crystal  symmetry  case  functional  remark  result  observed
half-Heusler SnIrTa  -  -  DFT (r2SCAN)  -  calculated band gap 1.17 eV  optical gap 2.4 eV (diffuse reflectance)
Ag3CuPd2  P-1  -  DFT (r2SCAN)  -  volume 15.5 Å³ per atom  -
BSe  Fmm2  -  DFT (LDA)  doubtful  mean electron effective mass 0.37 electron masses  -
PaPbRbO5  C2/c  -  DFT (r2SCAN)  -  distance to the next valence band 0.34 eV  -
P42/nmc HfO2(101) on Cc Ga2S3(010)  -  -  r2SCAN+rVV10 with HSE06 band edges  -  valence offset (film less substrate) -2.38 eV; conduction offset (film less substrate) 0.94 eV  -
ordered InSb0.5P0.5  I-42d  temperature: 300  Boltzmann equation in PET-MAD, on a structure that the potential relaxed and DFT didn't  -  mean lattice thermal conductivity at 300 K by the Boltzmann equation in a learned potential 12.56 W/(m K); lattice thermal conductivity in its best direction at 300 K by the Boltzmann equation in a learned potential 12.67 W/(m K); lattice thermal conductivity in its worst direction at 300 K by the Boltzmann equation in a learned potential 12.34 W/(m K); ratio of the best direction's lattice thermal conductivity to the worst's at 300 K by the Boltzmann equation in a learned potential 1.03; mean lattice thermal conductivity with one isotope of each element at 300 K by the Boltzmann equation in a learned potential 12.61 W/(m K); mean width of the phonons, as a share of their frequency, at 300 K by the Boltzmann equation in a learned potential 0.62 %  -
ordered KIn0.5Ga0.5H2  Amm2  -  SG4  doubtful  static dielectric constant 10.6  -
Al2MnV  F-43m  -  MACE-MPA-0 (machine-learned potential)  -  lowest optical phonon at the zone centre (negative if imaginary) 159.9 cm⁻¹  -
C8H5Cl2NO  P21/c  -  r2SCAN+rVV10  -  hole mass (at 10° from the normal to the bc plane) 1.9 m_e; hole mass (along b) 2.0 m_e; hole mass (at 10° from c) 29 m_e  -
Hf6C  P-31m  Ta at infinite dilution  DFT (r2SCAN)  -  heat of solution of Ta 0.33 eV; heat of solution of Ta at saturation 0.33 eV; change of volume by one atom of Ta -4.7 Å³  -
TiV2Ir  P42/mmc  -  hybrid DFT (HSE06)  -  density of states within about 0.4 eV of the Fermi level 0.574 states/eV per atom  -
La3Y2Ir2  C2/m  -  DFT (r2SCAN)  -  permittivity at 633 nm (ε1) -3.5; permittivity at 633 nm (ε2) 15  -
Zn3RhLa2  Pmm2  -  DFT (r2SCAN)  -  electrons per atom (filled shells, Zn 3d) 9.9; band centre from the Fermi level (filled shells, Zn 3d) -7.34 eV  -
PtSrGe3  I4mm  -  DFT (r2SCAN)  -  phonon energy below which half of the resistivity at 77 K lies 12 meV  -
MoBiAgO5  C2/c  -  DFT (r2SCAN)  -  electron density of states mass 0.96 m_e; effective density of conduction states at 300 K 2.4e+19 per cm³; distance to the next conduction band 0.37 eV; hole mass 0.48 m_e; hole density of states mass 3.4 m_e; effective density of valence states at 300 K 1.5e+20 per cm³  -
WO3  P-421m  -  DFT (r2SCAN)  doubtful: two programs disagree under PBEsol  calculated smallest direct gap 1.661 eV  WO3 (P21/c): smallest direct gap 3.5 eV (direct optical gap, photoelectrochemical)
SrBiO3  R-3c  holes  HSE06+SOC  -  Seebeck coefficient at 600 K (doping 1e+18 per cm³) 7 μV/K; Seebeck coefficient at 600 K (doping 1e+19 per cm³) 7 μV/K; Seebeck coefficient at 600 K (doping 1e+20 per cm³) 7 μV/K; Seebeck coefficient at 600 K (doping 1e+21 per cm³) 6 μV/K  -
Al2Si2O7  C2/c  aluminum antisite on the silicon site, in the growth that favours it most  r2SCAN with HSE06 band edges  -  formation energy with Fermi level at valence band top (charge +1) 2.36 eV; formation energy with Fermi level at valence band top (charge 0) 2.22 eV; formation energy with Fermi level at valence band top (charge -1) 3.88 eV  -
bilayer with PdS2 on top of PtS2  -  -  HSE06 with r2SCAN's spin-orbit shift  -  calculated lower sheet's gap 2.62 eV; calculated upper sheet's gap 2.21 eV  -
ordered Na0.75Li0.25I  Cmmm  -  r2SCANh  -  calculated widest gap near the Fermi level 5.095 eV; calculated gap between filled and empty levels 5.095 eV  -
C20H12MnN2O4  C2/c  -  r2SCAN+rVV10  -  field gradient Vzz (N) -7.98 ×10²¹ V/m²; field gradient's asymmetry (N) 0.18; quadrupole coupling size (N) 3.94 MHz; highest NQR line (N) 3.13 MHz; field gradient Vzz (Mn) -1.78 ×10²¹ V/m²; field gradient's asymmetry (Mn) 0.21  -
AlZnTi2  P4/mmm  neutral carbon interstitial, 32-atom cell  DFT-PBEsol  doubtful: the average over energy may be far from the value at the Fermi level itself, and can even change the other way  density of states within about 0.4 eV of the Fermi level 0.850 states/eV per atom  -
Pd3Ta2Se8  Pbam  palladium antisite on the tantalum site  hybrid DFT (HSE06)  further charges may be stable  transition level above valence band (+1/0) 0.38 eV; transition level below conduction band (+1/0) 0.86 eV; transition level above valence band (0/-1) 0.70 eV; transition level below conduction band (0/-1) 0.53 eV; transition level above valence band (-1/-2) 1.21 eV; transition level below conduction band (-1/-2) 0.02 eV  -
Ba3Ge2P4  C2/c  -  r2SCAN+rVV10  -  electron density of states mass 0.61 m_e; effective density of conduction states at 300 K 1.2e+19 per cm³; distance to the next conduction band 0.74 eV; hole mass 1.4 m_e; hole density of states mass 2.2 m_e; effective density of valence states at 300 K 8.2e+19 per cm³  -
ZnAgPS4  Pna21  lithium-for-zinc substitution, in the growth that favours it most  r2SCAN with HSE06 band edges  further charges may be stable  formation energy with Fermi level at valence band top (charge -1) 1.36 eV  -
NiYGe  Pnma  -  DFT (r2SCAN)  -  share of the positive part of the expansion at 300 K that modes with a negative Grüneisen parameter cancel, by r2SCAN 0.00 %; mean linear thermal expansion at 300 K in the full quasi-harmonic approximation by r2SCAN 13.4 10⁻⁶/K; thermal stress on silicon for each kelvin (from the expansion by r2SCAN) 2.15 MPa/K  -
TiIrGa  P63/mmc  -  MS-B86bl  -  volume 14.7 Å³ per atom  -
Lu6Ge4O17  P2/c  interstitial Lu, in the growth that favours it most  r2SCAN with HSE06 band edges  further charges may be stable  formation energy with Fermi level in mid gap 2.81 eV  -
CuLaOTe  P4/nmm  -  DFT (r2SCAN)  -  electron density of states mass 0.60 m_e; effective density of conduction states at 300 K 1.2e+19 per cm³; distance to the next conduction band 0.40 eV; hole mass 0.61 m_e; hole density of states mass 1.7 m_e; effective density of valence states at 300 K 5.6e+19 per cm³  -
AlCo2Zr  Fm-3m  hafnium-for-zirconium substitution, 1 in 8  DFT (LDA)  -  density of states within about 0.4 eV of the Fermi level 0.713 states/eV per atom; spin polarisation near the Fermi level 13.26 %; net spin moment of the cell 5.38 μB; largest spin moment on one atom 0.368 μB  -
NH4SmHP3O10  P-1  -  r2SCAN+rVV10  4f levels left out  energy above hull 0.0 meV/atom; density 3.35 g/cm³  -
In2Pt2Sr  C2/m  -  DFT (r2SCAN)  -  shear modulus 26.0 GPa; Young's modulus 69.8 GPa; Poisson ratio 0.34; density 9.83 g/cm³; hydrostatic bulk modulus 72.0 GPa; universal anisotropy index 0.81  -